1. calcium metaphosphate (CaP₂O₆) (Cc): HSE06 computed least direct gap 7.72 eV, computed band gap with spin-orbit coupling 7.69 eV
2. TiGe₂O₆ (P4₂/mnm): HSE06 computed least direct gap 3.31 eV, density 5.54 g/cm³, energy above competing phases 39 meV/atom
3. Cu₂FeTi₃(PO₄)₆ (P1): HSE06 computed least direct gap 0.11 eV
4. C₁₀H₆N₄O₄S₂ (P2₁/c): HSE06 computed least direct gap 2.10 eV, computed band gap with spin-orbit coupling 2.10 eV
5. zirconium molybdenum oxide ZrMoO₅ (C2/c): HSE06 computed least direct gap 3.68 eV, computed band gap with spin-orbit coupling 3.64 eV, density 3.63 g/cm³, energy above competing phases 80 meV/atom
6. C₁₂H₁₄CaN₂O₈ (C2/m): HSE06 computed least direct gap 4.11 eV, computed band gap with spin-orbit coupling 3.99 eV
7. strontium zirconium oxide Sr₂ZrO₄ (Pbam): GW (G0W0@r2SCAN) computed least direct gap 5.74 eV, quasiparticle weight at valence top 0.77, quasiparticle weight at conduction bottom 0.83, computed band gap with spin-orbit coupling 5.74 eV, computed least direct gap with spin-orbit coupling 5.74 eV
8. sodium trichloride (NaCl₃) (Pnma): r2SCAN computed least direct gap 2.93 eV
9. phenakite-type lithium zinc phosphate: HSE06 computed least direct gap 6.26 eV, computed band gap with spin-orbit coupling 6.26 eV
10. Ce₂GeAt₂ (P3̄m1): HSE06 computed least direct gap 0.73 eV
11. sodium uranium tin sulfide Na₃U₃SnS₈ (R3̄m): HSE06 computed least direct gap 0.81 eV
12. Li₂PoBr₆ (P3̄1m): r2SCAN+rVV10 computed least direct gap 3.06 eV, computed band gap with spin-orbit coupling 1.81 eV
13. Cu₂CdSiS₄ (I4̄2m): HSE06 computed least direct gap 2.35 eV; vs expt.: Cu2CdSiS4 (orthorhombic, Pmn21): band gap = 2.45 eV
14. calcium ruthenium fluoride CaRuF₆ (R3̄): HSE06 computed least direct gap 2.53 eV
15. strontium niobium oxide Sr₅Nb₄O₁₅ (P3̄c1): r2SCANh computed least direct gap 4.29 eV, computed band gap with spin-orbit coupling 4.25 eV, density 5.49 g/cm³, energy above competing phases -19 meV/atom; vs expt.: optical gap = 4.04 eV (at an unstated temperature, from the onset of diffuse reflectance, on a powder); Sr5Nb4O15 (phase not stated): density = 5.49 g/cm³ (from XRD lattice parameters)
16. rubidium iron oxide Rb₃FeO₃ (C2/m): r2SCAN+U computed least direct gap 2.62 eV
17. Am(CN₂)Cl (P2₁/m): HSE06 computed least direct gap 2.18 eV
18. orthorhombic cadmium orthostannate: PBE+D3 computed least direct gap 0.52 eV
19. Pb₄(CO₃)Cl₆·H₂O (P2₁/m): r2SCAN+rVV10 computed least direct gap 4.08 eV, computed band gap with spin-orbit coupling 3.38 eV
20. calcium cadmium phosphide Ca₂CdP₂ (Cmc2₁): HSE06 computed least direct gap 2.05 eV, computed band gap with spin-orbit coupling 2.01 eV; vs expt.: optical gap = 1.98 eV (at an unstated temperature, by optical measurements)
21. C₆H₆F₄N₂O₃ (P2₁): HSE06 computed least direct gap 4.36 eV, computed band gap with spin-orbit coupling 4.36 eV
22. C4H14Cl4HgN2 (P21/c): HSE06 computed least direct gap 3.46 eV, computed band gap with spin-orbit coupling 3.34 eV, computed least direct gap with spin-orbit coupling 3.42 eV
23. cesium niobium bromide Cs₂NbBr₆ (Fm3̄m): HSE06 computed least direct gap 1.59 eV
24. sodium vanadium oxide Na₂VO₃ (Pnma): HSE06 computed least direct gap 3.66 eV
25. barium thulium gallium selenide Ba₂TmGaSe₅ (Cmc2₁): HSE06 (remark: 4f levels left out) computed least direct gap 1.95 eV
26. silver zirconium fluoride AgZrF₆ (P1̄): HSE06 computed least direct gap 2.97 eV
27. calcium indium chromium oxide CaInCr₂O₈ (I4̄m2): HSE06 computed least direct gap 2.01 eV
28. In₄As₃P (P4̄3m): GW (G0W0@r2SCAN) computed least direct gap 0.59 eV, quasiparticle weight at valence top 0.73, quasiparticle weight at conduction bottom 0.76, computed band gap with spin-orbit coupling 0.50 eV, computed least direct gap with spin-orbit coupling 0.50 eV
29. thallium indium gallium telluride Tl₂InGaTe₄ (C2/c): HSE06 computed least direct gap 1.08 eV; vs expt.: Tl2InGaTe4 (alloy, I4/mcm): band gap = 0.88 eV (photocurrent spectrum)
30. Sr3CaHf4O12 (Pm): HSE06 computed least direct gap 5.92 eV, computed band gap with spin-orbit coupling 5.83 eV
31. K₂CoCl₂F₂ (C2/m): HSE06 computed least direct gap 4.78 eV
32. Ba3Ga2Ge4O14 (P321): r2SCAN computed least direct gap 3.27 eV